Calculated properties

compound & space group & case & measured & theory & remark & result \\
\hline
Al2 Ba1 P2 & P2$_{1}$/c & - & - & hybrid DFT (HSE06) & - & computed band gap 1.56 eV \\
Tl6SeI4 & P4/mnc & - & density 7.4 g/cm³ (tetragonal) & r²SCAN+rVV10 & - & shear modulus 10.7 GPa; Young's modulus 26.3 GPa; Poisson ratio 0.23; density 7.46 g/cm³; hydrostatic bulk modulus 16.2 GPa; universal anisotropy index 0.09 \\
As2 W1 & Cmc2$_{1}$ & - & - & DFT (r2SCAN) & - & volume 17.1 Å³ per atom \\
NaCa2SbO & P4/mmm & - & - & DFT (r2SCAN) & - & field gradient Vzz (O) 0.03 ×10²¹ V/m²; field gradient's asymmetry (O) 0.00; quadrupole coupling size (O) 0.019 MHz; highest NQR line (O) 0.006 MHz \\
RaPb2S3 & Immm & - & - & r²SCAN+rVV10 & - & energy above hull 27 meV/atom; cohesive energy 4.04 eV/atom; density 6.96 g/cm³; formation energy with spin-orbit coupling -1.101 eV/atom \\
K2NiRhF6 & I4/mmm & - & - & r²SCAN+U & - & magnetisation 0.083 T \\
Ga2 Sc1 & Cmcm & - & Ga2 Sc1 (Imma): volume 18.06 Å³/atom (diffraction) & BEEF-vdW & - & volume 18.6 Å³ per atom \\
Ca1 Ga1 Pd1 Sr1 & Amm2 & - & - & DFT (r2SCAN) & - & quadrupole coupling size (Ca) 1.48 MHz; highest NQR line (Ca) 0.294 MHz; field gradient Vzz (Pd) 7.93 ×10²¹ V/m²; field gradient's asymmetry (Pd) 0.84; quadrupole coupling size (Pd) 127 MHz; highest NQR line (Pd) 34.4 MHz \\
Mg1 Ni1 O4 Sn1 & P4$_{1}$22 & - & - & DFT (r2SCAN) & - & bulk modulus 160 GPa \\
ordered In$_{0.6}$Ga$_{0.2}$Al$_{0.2}$N & Cm & - & - & DFT (r2SCAN) & - & lowest optical phonon at the zone centre (negative if imaginary) 86.08 cm⁻¹ \\
SrB2Se6 & Cmce & - & - & r²SCAN+rVV10 & has imaginary modes & most imaginary phonon frequency -26 cm-1; highest phonon frequency 687 cm-1 \\
Nb1 O8 P2 Rb1 & P2$_{1}$/c & - & - & DFT (r2SCAN) & - & energy above hull 14 meV/atom; cohesive energy 5.65 eV/atom; density 3.27 g/cm³ \\
Fe1 Ni3 Pd4 & C2/m & - & - & DFT (r2SCAN) & - & nearest neighbours (Ni–Pd) 2.61 Å; nearest neighbours (Fe–Pd) 2.62 Å \\
Te3 V1 & P2$_{1}$/m & 2D form, 1 ML & - & optPBE-vdW & - & cleavage energy 0.42 J/m² \\
Ag2 Ca1 Ga4 & I4/mmm & - & - & PET-MAD-S 1.6 (machine-learned potential) & without LO-TO splitting & highest zone-center phonon 228 cm⁻¹ \\
Au3 Mn1 Te4 & P-43m & - & - & r²SCAN+rVV10 & - & bulk modulus 38 GPa \\
Bi1 Cu1 O8 P2 & P2$_{1}$/m & - & - & DFT (r2SCAN) & - & shear modulus 24.1 GPa; Young's modulus 56.3 GPa; Poisson ratio 0.17; density 4.96 g/cm³; hydrostatic bulk modulus 17.9 GPa; universal anisotropy index 2.7 \\
Cu2 F6 Fe1 & P2$_{1}$/c & at a temperature of 300 K & - & r²SCAN+U & - & median free path (heat carriers) 14 nm; median speed (heat carriers) 2.2 km/s; median lifetime (heat carriers) 5.3 ps \\
ordered Ga$_{0.25}$Al$_{0.75}$N & Cm & - & - & DFT (r2SCAN) & - & rms displacement along one axis at 298 K (Ga) 0.056 Å; rms displacement along one axis at 298 K (Al) 0.056 Å; rms displacement along one axis at 298 K (N) 0.059 Å \\
La3 N1 Sb1 & P4/mbm & - & - & r²SCAN+rVV10 & - & states at the Fermi level per eV per atom of its element (La 5d) 0.85; states at the Fermi level per eV per atom of its element (La 4f) 0.13; states at the Fermi level per eV per atom of its element (Sb 5s) 0.010; states at the Fermi level per eV per atom of its element (Sb 5p) 0.13; states at the Fermi level per eV per atom of its element (N 2p) 0.068 \\
Na4Pt3TiO8 & C2/m & Ti vacancy, in the growth that favours it most & - & r²SCAN with HSE06 band edges & - & formation energy with Fermi level at valence band top (charge -3) 6.18 eV; formation energy with Fermi level at valence band top (charge -4) 8.02 eV \\
Fe1 Ru1 Ti1 V1 & P4mm & - & - & DFT (r2SCAN) & - & colour CIELAB (L*) 80; colour CIELAB (a*) 0.00; colour CIELAB (b*) -1; colour CIELAB (C*) 1 \\
ordered CdTe$_{0.25}$Se$_{0.75}$ & R3m & antisite tellurium on the cadmium sublattice, Wyckoff position 3a (0, 0, 0.49) & - & DD-RSH-CAM & further charges may be stable & transition level above valence band (+1/0) 0.32 eV; transition level below conduction band (+1/0) 0.99 eV \\
Cu3 Fe1 Zr4 & P4/mmm & - & - & EAM (force field) & - & volume 16.1 Å³ per atom \\